First-principles data

[r2SCAN] Ta5Nb2Mn (Pbam): energy above the convex hull = 69 meV atom⁻¹, atomisation energy per atom = 6.95 eV atom⁻¹, density of states at the Fermi level = 1.04 per eV per atom, band value of the electronic specific heat coefficient = 19.68 mJ/(mol K²), ρ_calc = 13.59 g/cm^3, E_form (SOC) = 0.028 eV atom⁻¹
[PET-OMAD-S (machine-learned potential)] hafnium platinum silicide (HfPtSi) (P-62m): lowest optical phonon frequency at Γ (imaginary shown as negative) = 65.82 1/cm, αV/3 (300 K) = 8.653 10⁻⁶/K, average Grüneisen parameter at room temperature = 1.964, constant-pressure heat capacity at room temperature = 70.05 J/(mol K), entropy (298.15 K) = 102.66 J/(mol K)
[r2SCAN] intermetallic Mg17PtAl11 (Cm): energy above the convex hull = 16 meV atom⁻¹, atomisation energy per atom = 2.67 eV atom⁻¹, density of states at the Fermi level = 0.34 per eV per atom, band value of the electronic specific heat coefficient = 23.5 mJ/(mol K²), ρ_calc = 2.68 g/cm^3, E_form (SOC) = -0.107 eV atom⁻¹
[PBEsol+DMFT] intermetallic CoIn5 (I4/mcm), (100) surface plane, 3.5 Å film: electronic specific heat coefficient = 22.092 mJ/(mol K²)
[r²SCAN+rVV10] ZrTe2 (P63mc): energy above the convex hull = 9 meV atom⁻¹, atomisation energy per atom = 4.71 eV atom⁻¹, density of states at the Fermi level = 0.22 per eV per atom, band value of the electronic specific heat coefficient = 1.53 mJ/(mol K²), ρ_calc = 6.06 g/cm^3, E_form (SOC) = -1.044 eV atom⁻¹ [expt.: ZrTe2 (P-3m1): cohesive energy 4.58 eV per atom (heats of formation), density 6.38 g/cm³, formation enthalpy -294.1 kJ/mol, or -1.016 eV/atom (powder, 298.15 K, fluorine combustion calorimetry)]
[r²SCAN+rVV10] indium gallium arsenide (InGa3As4) (P-43m): constant-volume heat capacity at 50 K = 58.4 J/(mol K), constant-volume heat capacity at 100 K = 121.6 J/(mol K), constant-volume heat capacity at 200 K = 172.8 J/(mol K), constant-volume heat capacity at 298 K = 186.4 J/(mol K), constant-volume heat capacity at 600 K = 196.0 J/(mol K), constant-volume heat capacity at 1000 K = 198.4 J/(mol K)
[r2SCAN] ScMgAg (P-62m): energy above the convex hull = 6 meV atom⁻¹, atomisation energy per atom = 3.05 eV atom⁻¹, density of states at the Fermi level = 0.84 per eV per atom, band value of the electronic specific heat coefficient = 5.91 mJ/(mol K²), ρ_calc = 4.73 g/cm^3
[r²SCAN+rVV10] amorphous Si68Al26Ca6 oxynitride with 45% N (remark: a learned potential made the glass): vibrational entropy (300 K) = 1.48 k_B per atom, ZPE = 102 meV atom⁻¹
[r2SCAN] intermetallic BaZn11Al (C2/m): energy above the convex hull = 103 meV atom⁻¹, atomisation energy per atom = 1.79 eV atom⁻¹, density of states at the Fermi level = 0.21 per eV per atom, band value of the electronic specific heat coefficient = 6.2 mJ/(mol K²), ρ_calc = 6.74 g/cm^3
[r2SCAN] magnesium aluminum germanide (MgAl2Ge2) (P-3m1): energy above the convex hull = 0.0 meV atom⁻¹, atomisation energy per atom = 3.46 eV atom⁻¹, density of states at the Fermi level = 0.09 per eV per atom, band value of the electronic specific heat coefficient = 1.05 mJ/(mol K²), ρ_calc = 3.78 g/cm^3
[r2SCAN] Ti4V2C3As3 (C2/c): energy above the convex hull = 8 meV atom⁻¹, atomisation energy per atom = 5.85 eV atom⁻¹, density of states at the Fermi level = 0.51 per eV per atom, band value of the electronic specific heat coefficient = 14.4 mJ/(mol K²), ρ_calc = 6.02 g/cm^3
[PBEsol+DMFT] Ti2TaMn3 (P4/mmm), (110) surface, 6.3 Å film: electronic specific heat coefficient = 59.040 mJ/(mol K²)